Calculated properties

NiSe2 (P-3m1) was studied in r2SCAN+rVV10, where its average volume per atom equals 18.0 Å3/atom. Measurements on NiSe2 (Pa-3) find a volume of 17.65 Å³/atom (diffraction).

Zr3AlO (Cmcm) (+1.5% biaxial strain in the (001) plane) was studied in HSE12, where its average volume per atom equals 17.3 Å3/atom.

Within DFT (r2SCAN), tetragonal Ba6Cu3N5 (P4_2mc) is found to have an average volume per atom of 22.5 Å3/atom.

Within hybrid DFT (HSE06), monoclinic Zr2ScIr6Co3 (C2/m) (remark: doubtful: it relaxed to a cell whose proportions differ from the given one's by over 8%) is found to have an average volume per atom of 15.2 Å3/atom.

triclinic InNbO3 (P-1) was studied in DFT (r2SCAN), where its average volume per atom equals 14.4 Å3/atom.

monoclinic Y2Pt3 (C2/m) was studied in DFT (r2SCAN), where its average volume per atom equals 20.4 Å3/atom.

tetragonal SrVCoP2 (I-4m2) was studied in DFT (PBEsol), where its average volume per atom equals 17.0 Å3/atom.

Within MACE-MPA-0 (machine-learned potential), tetragonal Ca3BeN2O (P4/mmm) is found to have an average volume per atom of 14.6 Å3/atom.

orthorhombic Ta2Pd3 (Pmmm) was studied in DFT (r2SCAN), where its average volume per atom equals 15.9 Å3/atom.

Within r2SCAN+rVV10, rhombohedral FrBiS2 (R-3m) is found to have an average volume per atom of 30.9 Å3/atom.

A random alloy of MnPd0.75Ir0.25 (P4/mmm) was studied in DFT (r2SCAN), where its average volume per atom equals 14.5 Å3/atom.

Within PET-MAD-S 1.6 (machine-learned potential), cubic IrRhIn2 (Fm-3m) is found to have an average volume per atom of 16.7 Å3/atom.

Within EAM (force field), tetragonal Pt2Ag (I4_1/amd) is found to have an average volume per atom of 15.9 Å3/atom.

Within rigid-ion Morse (force field), monoclinic magnesium metastannate (C2/m) is found to have an average volume per atom of 12.0 Å3/atom.

cubic ScPt7 (Fm-3m) was studied in DFT (r2SCAN), where its average volume per atom equals 15.6 Å3/atom.

Within DFT (PBEsol), Al3B3Sb4As2 (P3m1) is found to have an average volume per atom of 21.5 Å3/atom.

Mg2Cd3Se2Te3 (Imm2) was studied in DFT (PBEsol), where its average volume per atom equals 31.2 Å3/atom.

cubic InCu4Sn (F-43m) was studied in hybrid DFT (HSE06), where its average volume per atom equals 15.4 Å3/atom.

Within r2SCAN+rVV10, tetragonal WAu4 (I4/m) is found to have an average volume per atom of 16.8 Å3/atom.

Within DFT (r2SCAN), BaCu(TeO3)2 (C2/c) is found to have an average volume per atom of 17.9 Å3/atom.

Within DFT (r2SCAN), orthorhombic SrMg4O5 (Cmcm) is found to have an average volume per atom of 10.6 Å3/atom.

monoclinic K2PbSeTe (P2_1/m) was studied in DFT (PBEsol), where its average volume per atom equals 40.1 Å3/atom.

SrZnAl2S5 (P21) was studied in DFT (r2SCAN), where its average volume per atom equals 22.7 Å3/atom.

TlNdAg2S3 (Pnma) was studied in DFT (r2SCAN), where its average volume per atom equals 23.8 Å3/atom. As measured, it has a volume of 23.43 Å³/atom (296 K, diffraction).

Within DFT (r2SCAN), Ga2AlIn2As5 (R3m) is found to have an average volume per atom of 25.0 Å3/atom.

Within DFT-LDA, orthorhombic Zr3AlN (Cmcm) is found to have an average volume per atom of 16.7 Å3/atom.

Within DFT (r2SCAN), hexagonal Y5Rh19P12 (P-62m) is found to have an average volume per atom of 14.9 Å3/atom.

C15 LaRu2 was studied in r2SCAN+D4, where its average volume per atom equals 18.7 Å3/atom. Measurements on LaRu2 (Fd-3m) find a volume of 19.05 Å³/atom (diffraction).

trigonal BiScIrO6 (P-31c) was studied in r2SCAN+rVV10, where its average volume per atom equals 12.9 Å3/atom.

Heusler ScCu2Ga (Fm-3m) was studied in DFT (PBEsol), where its average volume per atom equals 14.2 Å3/atom. As measured, it has a volume of 14.59 Å³/atom (diffraction).

Within GFN1-xTB (tight binding), Ga4PAs2Bi (Amm2) is found to have an average volume per atom of 26.9 Å3/atom.

Within r2SCAN+rVV10, LaFe4Al8 (I4/mmm) (at 5 GPa) is found to have an average volume per atom of 14.5 Å3/atom.